Simulation summary

With HSE06, we obtain for Rb2LiCdBr5 in Cmc21 a calculated minimum direct band gap of 4.13 eV and a calculated E<sub>gap</sub> with SO coupling of 4.05 eV.
With HSE06, we obtain for K<sub>3</sub>MnZr<sub>2</sub>Te<sub>6</sub> in C2/m a calculated minimum direct band gap of 0.72 eV and a calculated E<sub>gap</sub> with SO coupling of 0.67 eV.
Calculations on MgHg<sub>2</sub>Te<sub>3</sub> in Cc with HSE06 yield a calculated minimum direct band gap of 0.99 eV and a calculated E<sub>gap</sub> with SO coupling of 0.70 eV.
With HSE06, we obtain for Al<sub>2</sub>Te<sub>2</sub>Se in Cc a calculated minimum direct band gap of 2.93 eV and a calculated E<sub>gap</sub> with SO coupling of 2.70 eV.
With HSE06, we obtain for Os<sub>3</sub>Te<sub>2</sub>Se<sub>4</sub> in Pbca a calculated minimum direct band gap of 0.26 eV.
Calculations on Li2CaMnI6 in R3 with HSE06 yield a calculated minimum direct band gap of 4.31 eV and a calculated E<sub>gap</sub> with SO coupling of 3.93 eV.
With HSE06+D3, we obtain for arcanite (K<sub>2</sub>SO<sub>4</sub>) a calculated minimum direct band gap of 7.56 eV.
With HSE06, we obtain for Cs<sub>2</sub>CaH<sub>4</sub> in I4/mmm a calculated minimum direct band gap of 4.09 eV.
With HSE06, we obtain for Ba<sub>3</sub>In<sub>4</sub>O<sub>9</sub> in R32 a calculated minimum direct band gap of 3.08 eV.
With HSE06, we obtain for KRa<sub>2</sub>Cr<sub>2</sub>F<sub>11</sub> in I4/mmm a calculated minimum direct band gap of 5.93 eV and a calculated E<sub>gap</sub> with SO coupling of 5.85 eV.
With r2SCANh, we obtain for 2H alpha-In<sub>2</sub>Se<sub>3</sub> in P6<sub>3</sub>mc a calculated minimum direct band gap of 1.60 eV, a calculated E<sub>gap</sub> with SO coupling of 1.46 eV, a crystallographic density D<sub>x</sub> of 5.50 g/cm3 and an energy relative to competing phases of 6 meV/atom. As measured, In2Se3 (alpha (3R), rhombohedral layered, R3m) has a band gap of 1.25 eV (300 K, scanning tunnelling spectroscopy). As measured, In2Se3 (phase not stated) has a smallest direct gap of 1.42 eV (direct) and a density of 5.7 g/cm³.
With HSE06, we obtain for K<sub>3</sub>InAs<sub>2</sub> in Ibam a calculated minimum direct band gap of 1.30 eV and a calculated E<sub>gap</sub> with SO coupling of 1.23 eV.
With HSE06, we obtain for CuZn<sub>2</sub>InSe<sub>4</sub> in I-42m a calculated minimum direct band gap of 1.44 eV and a calculated E<sub>gap</sub> with SO coupling of 1.38 eV.
With HSE06, we obtain for LiEuPS<sub>4</sub> in I4<sub>1</sub>/acd a calculated minimum direct band gap of 2.51 eV.
Calculations on Ca<sub>7</sub>H<sub>12</sub>Cl<sub>2</sub> in P-6 with GW (G0W0 from r2SCAN) yield a calculated minimum direct band gap of 6.32 eV, a QP renormalization factor Z<sub>VBM</sub> of 0.79 and a QP renormalization factor Z<sub>CBM</sub> of 0.81.
With HSE06, we obtain for Cs<sub>6</sub>AuI<sub>2</sub>Br<sub>3</sub> in C2/m a calculated minimum direct band gap of 4.08 eV, a calculated E<sub>gap</sub> with SO coupling of 3.93 eV and a calculated smallest same-k valence-to-conduction gap with SOC of 4.02 eV.